Ionization energy
- Cf: 6.28 eV
- Es: 6.37 eV
- No: 6.63 eV
- Lr: 4.96 eV